Calculated properties

r2SCAN+SOC run on L10 AuCu [P4/mmm] finished: volume = 14 Å³/atom [experiment: volume 14.39 Å³/atom (diffraction)]
PET-MAD-S 1.6 (machine-learned potential) run on trigonal Mo3Si5C8 [P3m1], +1.5% biaxial strain in the (0001) plane, other dimensions held finished: energy relative to the unstrained cell = 7.681 meV/atom, mean in-plane stress, positive in tension = 7.092 GPa